[LDA] hexagonal intermetallic Hf3Pt2NiAl3 [P-62m, No. 189], +1.6% uniaxial strain along [0001]: mean atomic volume = 16 Å^3/atom
[LDA] tetragonal calcium fluoride [P4_2/mnm, No. 136]: mean atomic volume = 15 Å^3/atom; vs measured: CaF2 (Fm-3m): volume 13.59 Å³/atom (diffraction)
[r2SCAN] hexagonal chromium gallium tin nitride (Cr4GaSnN2) [P-6m2, No. 187]: mean atomic volume = 13 Å^3/atom
[PBEsol] In3GaS3Se3 [R3], -3% biaxial strain in the (0001) plane: mean atomic volume = 22 Å^3/atom
[PET-OMat-S (machine-learned potential)] trigonal strontium nickel oxide (SrNi2O6) [P-31m, No. 162]: mean atomic volume = 13 Å^3/atom
[r2SCAN] orthorhombic niobium molybdenum carbide (NbMo3C4) [Fmm2, No. 42]: mean atomic volume = 11 Å^3/atom
[r2SCAN+rVV10] monoclinic Bi(TeO3)I [P2_1/c, No. 14]: mean atomic volume = 21 Å^3/atom; vs measured: Bi(TeO3)I (P4/nmm): volume 19.68 Å³/atom (293 K, diffraction)
[r2SCAN+U] γ-CoV2O6 [P-1]: mean atomic volume = 11 Å^3/atom; vs measured: volume 11.04 Å³/atom (diffraction)
[PBEsol] MgBi4O8 [P-1], +2% biaxial strain in the (001) plane: mean atomic volume = 16 Å^3/atom
[HSE06] rhombohedral ZnGePAs [R3m, No. 160], at 4 GPa: mean atomic volume = 21 Å^3/atom
[PBEsol] Cs4BiAsO5 [Cm]: mean atomic volume = 26 Å^3/atom
[r2SCAN] triclinic Sc7MoB24O48 [P1, No. 1]: mean atomic volume = 11 Å^3/atom